Computed values

[r2SCAN] octalithium plumbate [R-3, no. 148], at 300 K: phonon frequency below which 50% of the heat is carried = 60 cm-1, phonon frequency below which 90% of the heat is carried = 175 cm-1
[r2SCAN] CrGa4 [Im-3m, no. 229]: theoretical density = 6.26 g/cc, energy above the convex hull of competing phases = -49 meV per atom, cohesive energy = 3.07 eV/atom, total density of states (TDOS) at EF = 0.08 per eV per atom
[r2SCAN] BYF [C2/m, no. 12], at 300 K: a-axis lattice thermal conductivity = 3.0 W m-1 K-1, κL along b = 2.5 W m-1 K-1, c-axis phonon thermal conductivity kph = 3.2 W m-1 K-1; vs expt.: thermal conductivity 3.5 W/(m K) (monoclinic, 300 K)
[r2SCAN+rVV10 with HSE06 band edges] SnS/ZrNI heterobilayer (remark: this method failed a lab check: barrier for holes): valence band offset Ev(ZrNI) − Ev(SnS) = -0.341 eV
[r2SCAN] Sc8PTe3Se3 [R-3m, no. 166]: computed energy band gap = 0.0 eV
[WC] Au2Ag [Pnma, no. 62] (remark: doubtful: it includes the strain energy of another functional's geometry): formation energy from the elements = 0.0 eV/atom
[r2SCAN+U] Mg3V2O5 [C2/m, no. 12]: G-modulus = 124 GPa, E = 300 GPa
[r2SCAN+U] BaLaBiNiO6 [P1]: K/G = 2.27, longitudinal speed of sound = 5.19 km s⁻¹, transverse wave speed cT = 2.73 km s⁻¹, mean acoustic wave velocity = 3.05 km s⁻¹, T_Debye = 379 K, κ_min = 1.0 W m-1 K-1
[HSE06] Ba3Sr4Gd3Y3PtTe12 [R3, no. 146]: computed smallest valence-to-conduction band separation at the same k-point = 0.28 eV
[r2SCAN] HfNi2Cu [Pmmn]: formation energy from the elements = -0.3 eV/atom
[r2SCAN] Rb3NaIr2O8 [C2/m, no. 12]: Na-site Vzz = -0.53 ×10²¹ V/m², sodium electric field gradient (EFG) asymmetry parameter = 0.27, absolute value of eQV_zz/h at the sodium nucleus = 1.34 MHz, highest pure quadrupole resonance frequency of sodium = 0.676 MHz
[PET-OMat-S (machine-learned potential)] LiNi2IO6 [R3, no. 146]: polycrystalline shear modulus in the Voigt-Reuss-Hill approximation = 56.11 GPa, isotropic Young's modulus in the Voigt–Reuss–Hill (VRH) scheme = 141.9 GPa, C11 = 209.6 GPa, C12 = 79.53 GPa, C13 = 41.51 GPa, C33 = 170.7 GPa
[r2SCAN+U+rVV10] RbCrCl3 [C2/c]: bulk modulus B = 20 GPa
[OFR2] SiSe2 [I-42d], +2.4% biaxial strain in the (001) plane: cell volume per atom = 26 Å^3/atom; vs expt.: unstrained SiSe2 (Ibam): volume 28.28 Å³/atom (diffraction)
[HSE06] Ag2BiScSe4 [P2/m, no. 10]: computed smallest valence-to-conduction band separation at the same k-point = 1.68 eV, computed band gap including spin-orbit coupling = 0.69 eV, computed smallest same-k valence-to-conduction gap with SOC = 1.39 eV
[revPBE0] MgGa2Te4 [I-4, no. 82]: computed Eg (direct) = 3.024 eV
[r2SCAN] SmCuO2 [R-3m], at 300 K: lattice thermal conductivity = 12 W m-1 K-1, lattice contribution to thermal conductivity in the isotopically pure limit = 12 W m-1 K-1, lattice thermal conductivity κL for 100 nm grains = 5.8 W m-1 K-1, thermal diffusivity of the lattice = 5.6 mm²/s, constant-volume heat capacity = 2.08 MJ/(m³ K), heat-capacity-weighted mean anharmonic linewidth relative to frequency (%) = 2.9
[r2SCAN with HSE06 band edges] Ba2Y2O5 [C2/m, no. 12], Cl dopant on an O site, site 2a at 0 0 0 (remark: further charges may be stable): (1+/0) CTL above the VBM = 4.32 eV, (1+/0) CTL below the CBM = 0.03 eV
[r2SCAN+U] Co3FeO8 [Cc]: average phonon frequency of the Co atoms = 339 cm-1, average phonon frequency of the Fe atoms = 256 cm-1, average phonon frequency of the O atoms = 478 cm-1
[r2SCAN] Ge(111) covered by In: interface energy per unit area = 0.30 J/m2
[r2SCAN + SOC] Mg7Si8O22(O2) [C2/m, no. 12], n-type carriers (remark: The electrons are so heavy that they may hop rather than move in bands, which the calculation assumes): thermoelectric power at 600 K and a carrier density of 1e+18 cm⁻³ = -705 μV/K, thermoelectric power at 600 K and a carrier density of 1e+19 cm⁻³ = -506 μV/K, thermoelectric power at 600 K and a carrier density of 1e+20 cm⁻³ = -306 μV/K, thermoelectric power at 600 K and a carrier density of 1e+21 cm⁻³ = -88 μV/K
[LDA] Cu2HgSnS4 [I-42m, no. 121], +1.5% biaxial strain in the (001) plane: energy relative to the unstrained structure = 2.112 meV per atom, mean in-plane stress (negative in compression) = 1.087 GPa
[r2SCAN+rVV10 with HSE06 band edges] thallium bismuth disulfide [R-3m, no. 166], native Bi interstitial, in the growth that favours it most (remark: further charges may be stable): charge-state +2 formation energy (EF at the VB maximum) = 1.27 eV, charge-state +1 formation energy (EF at the VB maximum) = 1.32 eV
[r2SCAN+rVV10] Ba2GeBr6 [P21/c, no. 14]: effective mass of electrons along the crystallographic b axis = 0.80 m_0, electron effective mass at 6° from c* = 1.1 m_0, effective mass mn* for electrons 6° away from the a axis = 2.7 m_0